Computed values

1. YZr₄Rh₅ (P4/mmm): r2SCAN nearest neighbours (Zr–Rh) 2.75 Å, nearest neighbours (Y–Rh) 3.09 Å
2. laitakarite (Bi₄Se₃), +1.2% uniaxial strain parallel to [0001]: rVV10 volume 32.1 Å³/atom; vs observed: unstrained Bi4Se3 (R-3m): volume 30.08 Å³/atom (diffraction)
3. CuSCN (P6₃mc), substitutional Te on the S site: r2SCAN, against HSE06's band edges defect's acceptor level, above the valence-band top 2.62 eV, defect's deepest level, from the nearer band edge 0.58 eV
4. SrAuIn₆ (P4/mmm): r2SCAN unscreened plasma energy of free electrons 5.14 eV, least unscreened plasma energy over polarisations 4.02 eV, lowest plasmon 11.00 eV, plasmonic quality −ε1/ε2 at 633 nm 0.30, sunlight absorbed by an opaque piece 33 %, daylight through a 10 nm film 17 %
5. Sr3Si2As4 (C2/c): r2SCAN+rVV10 energy above hull 0.0 meV/atom, cohesive energy 4.09 eV/atom, density 4.27 g/cm³
6. LaAg₃AlTa₃O₁₂(10-14) slab (R-3c): r2SCAN surface energy 0.90 J/m2
7. Li₃Ga(BO₃)₂ (P-1): r2SCAN with spin–orbit coupling valence spin splitting 0.00 meV, valence spin splitting coefficient α 0.00 eV Å, conduction spin splitting 0.00 meV, conduction spin splitting coefficient α 0.00 eV Å
8. Fe3Sn (P63/mmc), Si substituting for Sn, 1 in 6: PBEsol density of states within about 0.4 eV of the Fermi level 0.807 states/eV per atom, spin polarisation near the Fermi level -29.47 %, net spin moment of the cell 38.54 μB, largest spin moment on one atom 2.205 μB
9. non-crystalline SrTiO₃, substitutional Ga on the Ti site, mean across sites: HSE06 (remark: this method missed its lab check; a learned potential made the glass; only 3 of 6 sites gave a value) vertical level above valence band (charge -3 to -2) 2.28 eV, vertical level below conduction band (charge -3 to -2) 2.64 eV
10. RbPbPaO5 (C2/c): r2SCAN shifted to the HSE06 gap refractive index at 589 nm (at 26° from c) 2.00, refractive index at 589 nm (at 49° from a) 2.05, refractive index at 589 nm (along b) 2.05
11. C12H24Br2N6S3Zn (R3): r2SCAN+rVV10 hole mass (in the ab plane) 21 m_e, hole mass (along c) 27 m_e
12. Ti₂Ni₉Zn (P4/mmm): r2SCAN elastic constant (C11) 294 GPa, elastic constant (C12) 160 GPa, elastic constant (C13) 167 GPa, elastic constant (C33) 285 GPa, elastic constant (C44) 136 GPa, elastic constant (C66) 135 GPa